Computed values

crystal & space group & system & theory & remark & result & observed \\
\hline
Ca2Co4Ge3P & P4mm & - & DFT-r2SCAN & - & mean Bader charge (Ca) 1.39 e; mean Bader charge (Co) -0.17 e; mean Bader charge (Ge) -0.43 e; mean Bader charge (P) -0.83 e & - \\
C4H12O10Sr & P-1 & - & r²SCAN+rVV10 & - & field gradient Vzz (Sr) 2.34 ×10²¹ V/m²; field gradient's asymmetry (Sr) 1; quadrupole coupling size (Sr) 17.2 MHz; highest NQR line (Sr) 2.63 MHz & - \\
bismuth(III) telluride & #62 & - & r²SCAN+rVV10 & - & mean electron mass 0.28 m_e & Bi2Te3 (tetradymite, R-3m): electron mass 0.58 m_e (density-of-states) \\
tetragonal BAsO4 (100) deposited on cubic CsHgF3 (110) & - & - & r²SCAN+rVV10 & - & work of separation 1.25 J/m²; shortest distance across 1.41 Å; interface dipole 1.84 eV & - \\
Eu7Cl2F12 & P-6 & - & r²SCAN and HSE06 & - & elastic constant (C11) 119 GPa; elastic constant (C12) 57.1 GPa; elastic constant (C13) 48.9 GPa; elastic constant (C33) 109 GPa; elastic constant (C44) 32.1 GPa & - \\
La4RuPd & C2/c & 99Ru Mössbauer spectrum & DFT-r2SCAN & - & isomer shift against Ru metal (Ru) 0.34 mm/s; quadrupole coupling (Ru) 0.16 mm/s; field gradient Vzz (Ru) 2.10 ×10²¹ V/m²; field gradient's asymmetry (Ru) 0.54 & - \\
BiMn2O5 & Pbam & - & revTPSS & - & bulk modulus 151 GPa & bulk modulus 138 GPa (synchrotron powder XRD in diamond anvil cell) \\
Mo2O7Y2 & #88 & - & DFT-HSE06 & - & theoretical least direct gap 1.44 eV & - \\
AlIrTh & #189 & V_Al⁰, aluminum-rich environment & DFT-r2SCAN & - & defect formation energy 2.34 eV & - \\
Ba2CCl2N2 & #12 & - & r²SCAN+rVV10 & - & electron density of states mass 0.67 m_e; effective density of conduction states at 300 K 1.4e+19 per cm³; distance to the next conduction band 0.53 eV; hole mass 9.4 m_e; hole density of states mass 18 m_e; effective density of valence states at 300 K 2e+21 per cm³ & - \\
Fe2Ge2Ho & #139 & (101) slab, half a layer of Ho termination above Fe & DFT-r2SCAN & 4f moments left out & moment within spheres of topmost atoms (Fe) 2.61 μB & - \\
η-CCo2W4 & - & - & DFT-r2SCAN & - & states at Fermi level with spin-orbit coupling 0.48 per eV per atom; cohesive energy with spin-orbit coupling 6.74 eV/atom & - \\
BaCaMn2O5 & P4/mmm & - & r²SCAN+U & - & energy of formation -2.60 eV/atom & - \\
La2ThPN5 & I4/mcm & - & DFT-r2SCAN & - & energy above hull 1 meV/atom; cohesive energy 6.09 eV/atom; density 8.06 g/cm³; formation energy with spin-orbit coupling -1.522 eV/atom & - \\
zero-dimensional perovskite tetracesium lead hexabromide & - & - & BEEF-vdW & - & energy of formation -1.67 eV/atom & - \\
BaCoGe & P4/nmm & - & r²SCAN+rVV10 & - & density 5.36 g/cm³ & - \\
Se10Sn4V & #12 & - & rVV10 & - & net moment 0.07 μB/atom & - \\
CaGa & #63 & - & optB88-vdW & - & density 3.58 g/cm³; states at Fermi level 0.47 per eV per atom & - \\
AsNiSnSr & #63 & - & DFT-r2SCAN & - & volume 21.9 Å³/atom & - \\
Ag3Ga5La2 & #72 & - & DFT-r2SCAN & - & energy of formation -0.51 eV/atom & - \\
InScSe2 & #166 & - & r²SCAN+rVV10 & - & rms displacement along one axis at 0 K (Sc) 0.048 Å; rms displacement along one axis at 0 K (In) 0.059 Å; rms displacement along one axis at 0 K (Se) 0.044 Å & - \\
Cl6CsK & #10 & - & r²SCAN+rVV10 & - & electron density of states mass 5.6 m_e; effective density of conduction states at 300 K 3.3e+20 per cm³; distance to the next conduction band 0.20 eV; hole mass 7.3 m_e; hole density of states mass 6.7 m_e; effective density of valence states at 300 K 4.3e+20 per cm³ & - \\
IrNiPt2 & #160 & - & DFT-r2SCAN & - & volume 14.1 Å³/atom & - \\
gallium orthoniobate & #109 & - & DFT-r2SCAN & - & lowest optical phonon at the zone centre (negative if imaginary) 44.43 cm⁻¹; mean lattice thermal conductivity at 300 K 3.574 W/(m K); lattice thermal conductivity across the c axis at 300 K 3.728 W/(m K); lattice thermal conductivity along the c axis at 300 K 3.265 W/(m K); mean lattice thermal conductivity at 300 K with a single isotope of each element 3.576 W/(m K) & - \\
Cu2In3Sn & #42 & (113) slab & DFT-PBEsol & - & surface energy 0.71 J/m2 & - \\
AgSe2SrTeY & #63 & - & r²SCAN+rVV10 & - & hole mass (along a) 0.23 m_e; hole mass (along c) 0.96 m_e; hole mass (along b) 22 m_e & - \\
Ca2Pd9Zr & #123 & - & DFT-r2SCAN & - & elastic constant (C11) 168 GPa; elastic constant (C12) 112 GPa; elastic constant (C13) 102 GPa; elastic constant (C33) 162 GPa; elastic constant (C44) 63.2 GPa; elastic constant (C66) 70.5 GPa & - \\
Cmcm V2B3(010) on Fm-3m Mg2Si(110) & - & - & r²SCAN+rVV10 & this method failed a lab check: work of separation & work of separation 2.64 J/m² & - \\
Na2MnSnTe4 & P-4 & - & DFT-PBEsol & - & density 4.386 g/cm³; mean distance to the nearest neighbour 2.781 Å; lattice constant a 7.431 Å; lattice constant c 10.01 Å; mean distance from the Te site to its 4 nearest neighbours 2.928 Å & - \\
wurtzite manganese monoxide & #186 & - & r²SCAN+U & - & shear modulus 26 GPa; Young's modulus 72 GPa & MnO (cubic, Fm-3m): Young's modulus 173 GPa (293 K, polycrystal average from single-crystal data); MnO (manganosite, Fm-3m): shear modulus 68.7 GPa (298 K) \\
In3Mg3Ni2Pd & #189 & - & DFT-r2SCAN & - & mean Bader basin volume (Mg) 6.0 Å³; mean Bader basin volume (Ni) 19.1 Å³; mean Bader basin volume (Pd) 27.8 Å³; mean Bader basin volume (In) 23.8 Å³ & - \\
antiperovskite CInNd3 & - & electrons in the conduction band & r²SCAN with spin–orbit coupling & The undoped crystal's own electrons and holes change the coefficient by 10 μV/K or more up to 10²¹ per cm³ at 300 K, up to 10²¹ at 600 K and up to 10²¹ at 900 K, and the second set's often at heavier doping and lower temperature too. Those values, of which some even have their sign reversed, hang on the overlap, and on giving electrons and holes the same relaxation time. r2SCAN can close a real gap. In the DFT code and without spin-orbit coupling, HSE06 gives these bands no gap & Seebeck coefficient at 300 K (doping 1e+18 per cm³) 13 μV/K; Seebeck coefficient at 300 K (doping 1e+19 per cm³) 12 μV/K; Seebeck coefficient at 300 K (doping 1e+20 per cm³) 7 μV/K; Seebeck coefficient at 300 K (doping 1e+21 per cm³) -32 μV/K & - \\